crystal; space group; case; lab value; theory; remark; result
OsNa3O4; P2/c, monoclinic; -; -; r2SCAN shifted to the HSE06 gap; -; "refractive index n (λ → ∞) 2.06; high-frequency dielectric constant 4.26; refractive index at 589 nm 2.22; long-wavelength birefringence 0.211; 589 nm birefringence 0.335; Abbe number Vd 5.6"
potassium tetrafluorocuprate(II) (K2CuF4); I4/mmm, tetragonal; -; volume = 15.64 Å³/atom (diffraction); DFT-r2SCAN; -; volume 15.2 Å³/atom
(C2H6)(CH4)(HCl)2(PClF2); P1, triclinic; (10-1) face; -; r2SCAN+rVV10; -; surface formation energy 0.06 J m-2
antifluorite rubidium oxide; Fm-3m, cubic; electrons; -; HSE06 + SOC; -; "S at carrier concentration 1e+18 cm⁻³ and T = 300 K -366 uV/K; S at carrier concentration 1e+19 cm⁻³ and T = 300 K -179 uV/K; S at carrier concentration 1e+20 cm⁻³ and T = 300 K -52 uV/K"
CuNiCoSi; F-43m, cubic; -; -; DFT-r2SCAN; -; "R(450 nm) 44 %; R(550 nm) 53 %; R(633 nm) 60 %; R(650 nm) 61 %"
TlC4O2F2; P-1; -; -; DFT-r2SCAN; -; "electron occupation of the 2p subshell per oxygen atom 4.7; VBM-referenced center of mass of the occupied O 2p partial DOS -2.87 eV; electron occupation of the 2p subshell per fluorine atom 5.2; VBM-referenced center of mass of the occupied F 2p partial DOS -5.97 eV"
beta-Al9Mn3Si; -; -; -; DFT-r2SCAN; -; "thermal pressure coefficient along the a axis at 300 K 4.1 MPa/K; thermal pressure slope ∂Pth/∂T along b at 300 K 4.1 MPa/K; thermal pressure coefficient along the c axis at 300 K 4.1 MPa/K"
Cr3Zr2Si; Cmcm, orthorhombic; -; -; DFT-r2SCAN; -; bulk modulus B0 105 GPa
Ti6GeTe2; P-62m, hexagonal; -; -; DFT-r2SCAN; -; "interband imaginary permittivity ε″ at 0.5 eV 63; interband imaginary permittivity ε″ at 0.75 eV 39; interband imaginary permittivity ε″ at 1 eV 37; interband imaginary permittivity ε″ at 1.25 eV 38; interband imaginary permittivity ε″ at 1.5 eV 35; interband imaginary permittivity ε″ at 2 eV 22"
V4HfS8; P6_3/mmc, hexagonal; -; -; DFT-r2SCAN; -; energy separation to the next valence band of the same spin 0.00 eV
Ti2NbSi2; P4/mbm; -; -; SCAN; -; ΔEf -0.78 eV/atom
TiPO4F; C2/c, monoclinic; at 300 kelvin; -; DFT-r2SCAN; -; "median velocity of phonons carrying heat along the worst-conducting direction 2.0 km s⁻¹; median τ of heat-carrying phonons along the direction of lowest κ 4.5 ps"
NaTlZnCl4; P21/m; -; -; r2SCAN shifted to the HSE06 gap + SOC; -; "threshold energy for direct absorption of 1 per micrometer 5.13 eV; theoretical absorption onset relative to the band gap 0.24 eV; threshold energy for direct absorption of 10 per micrometer 5.22 eV; coefficient of direct absorption for 589 nm light 0.00 per μm; ideal solar cell efficiency for a 0.5 μm thick absorber with direct absorption only 0.0 %"
IrRbCs2O4; I-4m2, tetragonal; -; -; DFT-r2SCAN; -; "principal component of the electric field gradient at the rubidium site 0.73 ×10²¹ V/m²; asymmetry parameter η of the Rb EFG tensor 0.01; magnitude of e²qQ/h at the Rb site 2.36 MHz; highest zero-field quadrupole resonance frequency of the Rb nuclei 1.18 MHz; principal component of the electric field gradient at the oxygen site -2.39 ×10²¹ V/m²"
RbAs2Se4; P-1; -; -; r2SCAN+rVV10 shifted to the HSE06 gap; -; "refractive index n (λ → ∞) 3.07; high-frequency dielectric constant 9.44; refractive index at 589 nm 3.86; long-wavelength birefringence 0.708; 589 nm birefringence 1.475; threshold energy for direct absorption of 1 per micrometer 2.18 eV"
MgLa2O2Se2; P-4m2, tetragonal; -; -; DFT-r2SCAN; -; "C11 147 GPa; C12 34.5 GPa; C13 42.3 GPa; C33 94.9 GPa; C44 31.7 GPa; C66 39.5 GPa"
tetragonal strontium stannate; I4/mcm, tetragonal; -; -; TASK; -; TASK-calculated energy separation between the lowest direct gap and the fundamental gap 0.01 eV
α-bismuth telluride; -; -; -; r2SCAN+rVV10; -; r2SCAN Boltzmann-transport lattice thermal conductivity κl along the best-conducting direction at 300 K 2.20 W m⁻¹ K⁻¹
amorphous InGaZnO4; -; Ni on Zn's site, mean over sites; -; DFT-HSE06; "this method missed its lab check; a learned potential made the glass"; "+1 → 0 charge transition level above the valence band top, atoms fixed in the relaxed structure of charge state +1 2.17 eV; vertical charge transition level below the CBM, charge +1 to 0 0.52 eV; 0 → +1 charge transition level above the valence band top, atoms fixed in the relaxed structure of charge state 0 0.05 eV; vertical charge transition level below the CBM, charge 0 to +1 2.66 eV"
Pd3GeAs; Pmc2_1, orthorhombic; -; -; DFT-r2SCAN; -; "⟨q_Bader⟩(Pd) -0.21 e; ⟨q_Bader⟩(Ge) 0.48 e; ⟨q_Bader⟩(As) 0.15 e"
BaV4Sb12; Im-3; double counting: fixed, kelvin: 600; -; PBEsol+DMFT at 600 K with a fixed double counting; -; magnetic-ion share of the DMFT DOS at the gap edge where that share is smaller (0 if gapless or if a wide band sets the gap) 0.00 %
Sc8In2AlGa; Imm2; -; -; optB86b-vdW; -; average DOS within approximately ±0.4 eV of the Fermi level 1.171 states/eV per atom
CsPHS3; Cm, monoclinic; -; -; r2SCAN+rVV10; -; "E_above_hull 0.0 meV/atom; cohesive energy 3.38 eV/atom; crystallographic density Dx 2.90 g/cc"
MoO5Te; Cc, monoclinic; -; -; DFT-r2SCAN; -; "electron occupation of the 4d subshell per molybdenum atom 3.4; VBM-referenced center of mass of the occupied Mo 4d partial DOS -4.42 eV; electron occupation of the 5s subshell per tellurium atom 1.4; VBM-referenced center of mass of the occupied Te 5s partial DOS -7.66 eV; electron occupation of the 5p subshell per tellurium atom 1.8; VBM-referenced center of mass of the occupied Te 5p partial DOS -4.28 eV"
BaLi4Sb2; R-3m, rhombohedral; -; -; DFT-PBEsol; -; bulk modulus B0 31 GPa
melt-quenched amorphous O66.67Te33.33; -; electrons trapped by the film itself, mean across sites; -; DFT-r2SCAN; "the same calculation in HSE06 failed its lab check; a learned potential made the glass"; "(-/0) defect level above the top of the valence band 2.48 eV; (2-/-) defect level above the top of the valence band 1.57 eV; (2-/0) defect level above the top of the valence band 2.02 eV"
CrMgLa2O6; C2/m, monoclinic; -; -; r2SCAN+U; -; "magnitude of e²qQ/h at the Mg site 1.09 MHz; highest zero-field quadrupole resonance frequency of the Mg nuclei 0.296 MHz; principal component of the electric field gradient at the chromium site -8.43 ×10²¹ V/m²; asymmetry parameter η of the Cr EFG tensor 0.09; magnitude of e²qQ/h at the Cr site 30.6 MHz; highest zero-field quadrupole resonance frequency of the Cr nuclei 15.3 MHz"
δ-germanium disulfide; -; -; GeS2 (amorphous): bulk modulus = 13.5 GPa; r2SCAN+rVV10; -; "dE_g/dP -80.5 meV/GPa; theoretical hydrostatic deformation potential of the gap (dE_g/dlnV) 1.31 eV; theoretical direct-gap volume deformation potential aV 1.38 eV; incompressibility K 16.2 GPa"
RaTe3O9(001) surface; P2_1/m, monoclinic; -; -; HSE06, as a correction to r2SCAN; -; "HSE06 ionization potential of the most stable surface 6.36 eV; surface electron affinity (EA) from the HSE06 hybrid functional 3.14 eV"
Al2CaGe2O8; P-3, trigonal; electrons; -; HSE06 + SOC; -; "S at carrier concentration 1e+18 cm⁻³ and T = 300 K -388 uV/K; S at carrier concentration 1e+19 cm⁻³ and T = 300 K -199 uV/K; S at carrier concentration 1e+20 cm⁻³ and T = 300 K -61 uV/K"
PtMoTi3; Cmcm, orthorhombic; -; -; DFT-r2SCAN; -; "principal component of the electric field gradient at the molybdenum site -2.16 ×10²¹ V/m²; asymmetry parameter η of the Mo EFG tensor 0.20; magnitude of e²qQ/h at the Mo site 1.15 MHz; highest zero-field quadrupole resonance frequency of the Mo nuclei 0.342 MHz"
MnPaO5; C2/c; -; -; DFT-HSE06; -; theoretical band gap 0.00 eV